formula  space group  method  atomic volume [Å³ per atom]  lab value
hexagonal CaCuP  P6_3/mmc  PET-MAD-S 1.6 (machine-learned potential)  18.3  -
monoclinic CaCu5Sb  P2_1/m  r²SCAN  16.3  -
HfTiN2  R3m  PBEsol  13.1  -
trigonal InBPSb  P3m1  LDA  21.2  -
L12 TaCo3  -  PBEsol  11.5  volume = 12.36 Å³/atom (diffraction)
orthorhombic Th2(CN2)N2  Cmce  PBEsol  14.2  -
orthorhombic LaNi  Cmcm  PBEsol  21.7  -
orthorhombic K3NbO2S2  Fmm2  HSEsol  26.5  -